crystal & space group & case & theory & remark & result & observed \\
\hline
Mn4Si & Cmcm & - & r2SCAN & - & density 6.74 g cm⁻³; cohesive energy per atom 3.71 eV/atom; N(E$_F$) 0.57 per eV per atom & - \\
HfTi2N3 & I4/mmm & - & r2SCAN & - & elastic constant C$_{33}$ 540.3 GPa; elastic constant C$_{44}$ 149.7 GPa; Drude ħω_p (rms average over x, y and z) 6.662 eV; unscreened plasma energy in the basal plane 7.785 eV; c-axis Drude plasma frequency 3.458 eV; (ρλ)_avg over directions 8.049 10⁻¹⁶ Ω m² & - \\
Ba$_2$FeO$_6$Sb & Cmmm, No. 65 & - & PBE+U & - & density 6.57 g cm⁻³ & - \\
IrLiS$_2$ & P$\bar{3}$m1, No. 164 & - & HSE06 & - & mean atomic volume 15.8 Å³/atom & - \\
B$_8$BeLu$_2$Ni & Amm2, No. 38 & - & r2SCAN & - & mean atomic volume 9.1 Å³/atom & - \\
1T-titanium disulphide & P$\bar{3}$m1, No. 164 & - & rev-vdW-DF2 & - & mean atomic volume 18.8 Å³/atom & volume = 18.96 Å³/atom (diffraction) \\
AsFeNiO$_5$ & C2/m, No. 12 & - & r2SCAN+U & - & density 4.41 g cm⁻³; formation energy ΔE$_{cp}$ relative to the most competing phases 4 meV per atom & - \\
NaIr2As2 & I4/mmm & - & r2SCAN & - & net spin moment 0.00 μB per atom & - \\
Pt$_5$Sc$_3$ & P4/mmm, No. 123 & - & PBE & - & net spin moment 0.00 μB per atom & - \\
In2AlGaO6 & R3, No. 146 & superlattice period 1 + 1 & PBE & doubtful & reciprocal of the direction-averaged inverse hole effective mass 1.709 m₀ & - \\
TiTa3Al2C2 & P3m1 & - & SevenNet-l3i5 (machine-learned potential) & - & elastic constant C$_{44}$ 78.36 GPa; ν$_H$ 0.312; speed of sound (longitudinal, polycrystalline) 5.237 km s⁻¹; aggregate shear-wave velocity V$_S$ 2.735 km s⁻¹; Θ$_D$ (elastic) 374.5 K & - \\
AsTeW & R$\bar{3}$m, No. 166 & - & r2SCAN+rVV10 & - & density 9.57 g cm⁻³; formation energy ΔE$_{cp}$ relative to the most competing phases 54 meV per atom; cohesive energy per atom 4.70 eV/atom & - \\
Hf$_2$N$_4$NbTi & I$\bar{4}$m2, No. 119 & - & PBEsol & - & wavenumber of the lowest-lying optical phonon at the Brillouin zone centre (negative if imaginary) 142.3 cm-1 & - \\
CeNSb & P4/nmm, No. 129 & - & r2SCAN, harmonic & - & r2SCAN frequency of the lowest optical mode at Γ (negative values denote imaginary frequencies) 40 cm-1; highest optical phonon frequency at the Gamma point calculated with r2SCAN without LO/TO splitting 436 cm-1; lowest cell-doubling phonon frequency (r2SCAN, negative if imaginary) 25 cm-1; most negative vibrational frequency with the r2SCAN meta-GGA (0 if all frequencies are real) 0 cm-1; ω$_{max}$ (r2SCAN) 550 cm-1; average phonon frequency (r2SCAN) 203 cm-1 & - \\
Br$_2$PdSe & P$\bar{1}$, No. 2 & - & HSE06 & - & theoretical minimum direct energy gap 1.96 eV & - \\
Be–As pair in GaN & - & - & VASP (PBE+U) & - & E$_t$ − E$_v$ 0.9793 eV; temperature of the DLTS peak 476 K; E$_{PL}$ 2.01 eV; radiative electron capture rate constant 1.14 10⁻¹³ cm³/s & - \\
MnO$_5$S & C2/c, No. 15 & - & r2SCAN+rVV10 & - & net spin moment 0.00 μB per atom & - \\
tetragonal platinous sulfide & - & [001] axis strained uniaxially by -1.5% & HSE06@PBE & - & theoretical direct band gap 1.674 eV & PtS (tetragonal, B17, P42/mmc): band gap = 0.64 eV (polycrystal, thermal gap, p-type) \\
Na2MgSn & P63/mmc & - & r2SCAN+rVV10 & - & electron band mass 0.26 m₀ & - \\
Cl$_6$Rb$_3$Y & P2$_1$/c, No. 14 & - & G0W0 with spin-orbit coupling & - & theoretical E$_g$ 8.69 eV & - \\
zinc-blende ZnO & - & (111)-plane biaxial strain: -1% & PBEsol & - & bulk modulus K 154 GPa & unstrained ZnO (hexagonal, P63mc): bulk modulus = 143.5 GPa (single crystal, 293 K, Reuss value from single-crystal elastic constants) \\
Ge3Si & P3m1 & - & PBEsol0 & - & theoretical direct band gap 1.197 eV & - \\
Ba$_4$Cr$_2$I$_5$S$_4$ & I4/m, No. 87 & - & r2SCAN+rVV10 & - & net spin moment 0.00 μB per atom & - \\
Ca$_3$Cd$_3$PdPt$_2$ & P$\bar{6}$2m, No. 189 & - & r2SCAN & - & enthalpy of formation -0.75 eV/atom & - \\